DFT results

## Li₂O(111) on top of BeO(0001)A
r2SCAN+rVV10 with HSE06 band edges results
valence band offset ΔEv (positive if lower in BeO): 1.76 eV
conduction band offset ΔEc (positive if lower in BeO): -1.17 eV

## Ir₂LaZn₄ in P4₂/mnm, tetragonal
r²SCAN results
mean atomic volume: 17.2 Å³/atom

## AgAu₂Zn in P4/mmm, tetragonal
DFT-LDA results
softest optical mode frequency at q = 0 (negative if unstable): 78.01 cm^-1

## Br₃ISc in P1̄, triclinic
r2SCAN+rVV10 results
EFG Vzz (Sc): -0.25 ×10²¹ V/m²
η of the EFG at Sc: 0.13
abs(CQ) for Sc: 1.34 MHz
highest nuclear quadrupole resonance frequency of scandium: 0.286 MHz
EFG Vzz (I): 144 ×10²¹ V/m²
η of the EFG at I: 0.05

## (ZrO₂)₀.₇₁(SiO₂)₀.₁₅(TiO₂)₀.₁₄ glass
r2SCAN+rVV10 results
remark: a learned potential made the glass
dens.: 4.797 g cm⁻³
Young's modulus E: 116.839 GPa
mean cationic coordination number ⟨CN⟩: 5.945
average bond distance: 2.059 Å
per-atom formation energy: -3.492 eV per atom

## epsilon-InSe, 2D form, 1 layer
CHGNet 0.3.0+D3(BJ) (machine-learned potential) results
energy of cleavage: 0.37 J/m^2

## Ba₃₂OTe₃₁ in R3m, rhombohedral
r2SCAN+rVV10 results
net magnetic moment μ: 0.00 μ_B/atom

## BaSn₂Te₃ in P3̄m1, trigonal
HSE results
calculated minimum vertical band gap: 1.156 eV

## In₄LaRu in Cmcm, orthorhombic
r²SCAN results
5d orbital population per La atom (occupied states): 2.2
barycentre of the filled part of the La 5d band referenced to the Fermi energy: -2.05 eV
4f orbital population per La atom (occupied states): 0.2
barycentre of the filled part of the La 4f band referenced to the Fermi energy: -1.19 eV
4d orbital population per Ru atom (occupied states): 7.6
barycentre of the filled part of the Ru 4d band referenced to the Fermi energy: -1.58 eV

## CoHf₂Ta in P4/mmm, tetragonal
r²SCAN results
abs(CQ) for Ta: 249 MHz
highest nuclear quadrupole resonance frequency of tantalum: 53.5 MHz
EFG Vzz (Co): -0.62 ×10²¹ V/m²
η of the EFG at Co: 0.00
abs(CQ) for Co: 6.28 MHz
highest nuclear quadrupole resonance frequency of cobalt: 1.35 MHz

## O₆SnSr₂Zr in C2/m, monoclinic
GGA-PBEsol results
softest optical mode frequency at q = 0 (negative if unstable): 73.79 cm^-1
mean electronic dielectric constant ε∞: 4.397
polarization-averaged long-wavelength refractive index: 2.097

## Al₂As₅In₄P in P3m1, trigonal
GGA-PBEsol results
hole effective mass (harmonic mean over directions): 0.087 m_0
polycrystalline shear modulus in the Voigt-Reuss-Hill approximation: 30.19 GPa
E_VRH: 77.97 GPa
stiffness matrix element C11: 105.7 GPa
stiffness matrix element C12: 45.08 GPa

## (101) BaCu₂Te₂ surface in I4/mmm, tetragonal
r2SCAN+rVV10 results
γ_surf: 0.47 J/m^2

## NiV3O8 in P1, at 300 K
r2SCAN+U results
intragrain lattice thermal conductivity along a for a grain size of 100 nm: 4.0 W/(m·K)
b-axis lattice thermal conductivity of a single 100 nm grain: 3.3 W/(m·K)
κL along c in a single 100 nm grain: 2.9 W/(m·K)

## In5P2As3 in Cm, at 6 GPa
GGA-PBEsol results
calculated Eg: 0.39 eV
experiment: In5P2As3 (alloy, F-43m): band gap 0.79 eV (film, 77 K, photoluminescence)

## Ce in Cmcm, orthorhombic
r²SCAN results
magnetic moment at the Ce site: 0.12 Bohr magnetons
experiment: Ce (β (double hcp), P63/mmc): ordered moment 0.62 μB (for Ce)

## (001)-oriented TiSi contact on (111)-oriented silicon, with tin substituted for silicon at the interface, 1.95×10¹⁴ per cm²
r²SCAN results
remark: the contact is strongly strained; an idealized interface; this method failed its lab check
energy of segregation from the silicon interior to the interface: -0.48 eV
ΔE_seg (TiSi bulk → interface): -1.06 eV
ΔE for impurity transfer (bulk Si → bulk TiSi): 0.59 eV

## CoCuGeIr in F4̄3m, cubic
r²SCAN results
electronic density of states N(EF) with SO coupling: 0.28 per eV per atom

## BrNZr in R3̄m, rhombohedral
r2SCAN with the gap of HSE06, with independent particles results
Im(ñ) of the film at 193 nm: 1.20
n (film, λ = 193 nm): 2.79

## (100) Rh₃Ru surface in I4/mmm, tetragonal, 9.4 Å film
r²SCAN results
remark: doubtful
D(E) averaged from about 0.2 eV below to about 0.2 eV above EF: 1.255 states/eV per atom

## La₄N₂STe₂ in C2/m, monoclinic, at 600 K
r2SCAN+rVV10 results
median phonon group velocity (heat-carrying modes, κ_max direction): 1.5 km s⁻¹
median phonon scattering time for heat-carrying modes in the direction of best heat conduction: 4.5 ps

## BaPtAl4Ge2 in R-3m
r²SCAN results
Ba-5d N(EF) per eV per Ba atom: 0.37
Pt-5d N(EF) per eV per Pt atom: 0.095
Al-3p N(EF) per eV per Al atom: 0.27
Ge-4s N(EF) per eV per Ge atom: 0.009
Ge-4p N(EF) per eV per Ge atom: 0.43

## AlOCl/SbI₃ vdW heterojunction
r2SCAN+rVV10 with HSE06 band edges results
conduction band offset ΔEc (positive if lower in SbI₃): 2.63 eV

## BPTa₄ in P4/mcc, tetragonal
r²SCAN results
abs(CQ) for B: 1.19 MHz
highest nuclear quadrupole resonance frequency of boron: 0.596 MHz
EFG Vzz (P): 7.19 ×10²¹ V/m²
η of the EFG at P: 0.00

## AuCu₂Zn in P4/mmm, tetragonal
HSE results
softest optical mode frequency at q = 0 (negative if unstable): 105.0 cm^-1

## C₁₄H₈Hg₂I₄S₆ in P1̄, triclinic, +2.25% biaxial strain in the (001) plane, other dimensions held
r2SCANh results
calculated Eg: 2.72 eV

## As₄CdGa₆Se₄ in F4̄3m, cubic
r2SCAN+rVV10 results
mean atomic volume: 24.3 Å³/atom

## K₂O₄SmY in P2/m, monoclinic
r²SCAN results
remark: 4f levels left out
calculated lowest direct bandgap: 4.36 eV

## K₂MgH₄(001)/TiO₂(100) (P4₂/mnm) interface
r2SCAN+rVV10 results
work of interfacial separation: 0.28 J/m^2
minimum interfacial distance: 2.73 Å
dipole-induced potential shift at the interface: -1.78 eV

## AgPt₂Zr in I4/mmm, tetragonal, copper-on-platinum substitution (CuPt), 1 in 16
r2SCAN+SOC results
remark: doubtful: it includes the strain energy of another functional's geometry
ΔE_sub: 1.42 eV

## Nb5Ni4P4 in I4/m
r²SCAN results
crystallographic density Dx: 7.90 g cm⁻³
formation energy with respect to competing phases: -49 meV per atom
cohesive energy per atom: 5.87 eV per atom
Fermi-level density of states: 0.41 per eV per atom

## P63/mmc WS2(0001) on P63/mmc GaSe(0001)
r2SCAN+rVV10 with HSE06 band edges results
valence band offset ΔEv (positive if lower in GaSe): -0.12 eV
conduction band offset ΔEc (positive if lower in GaSe): -0.41 eV